Simulation summary

When tetragonal chromium monoboride is calculated with GGA-PBEsol, the mean atomic volume is 8 Å^3/atom. Measurements on CrB (Cmcm) find a volume of 8.50 Å³/atom (diffraction). We ran r²SCAN+D4 on monoclinic arsenic oxychloride (P2₁/c, monoclinic) and found that its mean atomic volume is 22 Å^3/atom. We ran r²SCANh on MgS (P63mc) and found that its mean atomic volume is 23 Å^3/atom. As measured, MgS (Fm-3m) has a volume of 17.61 Å³/atom (diffraction). We ran optB88-vdW on B1 barium selenide (at p = 1.5 GPa) and found that its mean atomic volume is 36 Å^3/atom. Experiment gives BaSe (Fm-3m) at ambient pressure a volume of 35.94 Å³/atom (diffraction). When trigonal ordered Cd₀.₅Hg₀.₅Se (P3m1, trigonal) is calculated with r²SCAN, the mean atomic volume is 29 Å^3/atom. We ran LDA on TiAl3-type NbGa₃ and found that its mean atomic volume is 15 Å^3/atom. When it is measured, the volume is 15.69 Å³/atom (diffraction). We ran GGA-PBEsol on altaite (lead telluride) and found that its mean atomic volume is 33 Å^3/atom. In the lab, PbTe (Fm-3m) shows a volume of 33.61 Å³/atom (298 K, diffraction). We ran r²SCAN on cubic Ra₂ZnWO₆ (Fm3̄m, cubic) and found that its mean atomic volume is 14 Å^3/atom. We ran r²SCAN on hexagonal ScPt₂Al (P6₃/mmc, hexagonal) and found that its mean atomic volume is 17 Å^3/atom. We ran HSE06+D3 on tetragonal PbBiO₂Cl (I4mm, tetragonal) and found that its mean atomic volume is 19 Å^3/atom. As measured, PbBiO2Cl (Cmcm) has a volume of 19.49 Å³/atom (diffraction). We ran r²SCAN on tetragonal Nb₃As₂Se₅ (I4mm, tetragonal) and found that its mean atomic volume is 19 Å^3/atom. When ScV2Ga4 (I4/mmm) is calculated with r²SCAN, the mean atomic volume is 16 Å^3/atom. When rhombohedral Fe₃CoAs (R3m, rhombohedral) is calculated with r²SCAN, the mean atomic volume is 12 Å^3/atom. When cubic ceria (at p = 10 GPa) is calculated with LDA, the mean atomic volume is 12 Å^3/atom. Experiment gives CeO2 (Fm-3m) at ambient pressure a volume of 13.19 Å³/atom (295 K, diffraction). We ran PET-OMAD-S+D3(BJ) (machine-learned potential) on PbSnO2 (P4/nmm) (+0.8% biaxial strain in the (001) plane) and found that its mean atomic volume is 17 Å^3/atom. When Zr2Ir6B (Fm-3m) is calculated with r²SCAN, the mean atomic volume is 15 Å^3/atom. We ran GGA-PBE on PdTe2 (P-3m1) (-1.2% biaxial strain in the (0001) plane) and found that its mean atomic volume is 26 Å^3/atom. In experiments on unstrained PdTe2 (P-3m1), the volume is 23.90 Å³/atom (113 K, diffraction). When tetragonal SrCoO₂ (I4̄2d, tetragonal) is calculated with r²SCAN+U, the mean atomic volume is 14 Å^3/atom. When matlockite (PbClF) (P4/nmm) is calculated with optB86b-vdW, the mean atomic volume is 20 Å^3/atom. Experimentally, it has a volume of 20.31 Å³/atom (diffraction). We ran r²SCAN+rVV10 on PbSc2S4 (Pnma) and found that its mean atomic volume is 21 Å^3/atom. In the lab, it shows a volume of 21.40 Å³/atom (diffraction). When tetragonal NaTcAs (P4/nmm, tetragonal) is calculated with r²SCAN, the mean atomic volume is 19 Å^3/atom. When Tb2Ir3In (R-3m) is calculated with r²SCAN, the mean atomic volume is 19 Å^3/atom. When delafossite copper aluminum oxide (R3̄m, rhombohedral) is calculated with r²SCAN+rVV10, the mean atomic volume is 10 Å^3/atom. In experiments on it, the volume is 10.04 Å³/atom (diffraction). When rhombohedral Sr₄AuN₂I (R3̄m, rhombohedral) is calculated with r²SCAN, the mean atomic volume is 26 Å^3/atom. When AgIn5Te8 (P-42m) is calculated with r²SCAN+rVV10, the mean atomic volume is 35 Å^3/atom. We ran r²SCAN on rhombohedral NaLiMg₂Cl₆ (R3, rhombohedral) and found that its mean atomic volume is 21 Å^3/atom. We ran GGA-PBEsol on K2NiF4-type potassium tetrafluorozincate and found that its mean atomic volume is 15 Å^3/atom. Measurements on K2ZnF4 (I4/mmm) find a volume of 15.42 Å³/atom (diffraction). We ran r²SCAN on monoclinic AgRuF₇ (C2, monoclinic) and found that its mean atomic volume is 17 Å^3/atom. As measured, AgRuF7 (P21/c) has a volume of 14.41 Å³/atom (diffraction). When Na3RhF6 (C2/m) is calculated with r²SCAN, the mean atomic volume is 14 Å^3/atom. We ran GGA-PBE on tetragonal Ba₂MgAl₄Si (P4mm, tetragonal) and found that its mean atomic volume is 26 Å^3/atom. We ran PET-MAD-S 1.6 (machine-learned potential) on tetragonal HfTaNbN₃ (I4mm, tetragonal) and found that its mean atomic volume is 11 Å^3/atom. We ran LDA on rhombohedral InGaNAs (R3m, rhombohedral) and found that its mean atomic volume is 18 Å^3/atom.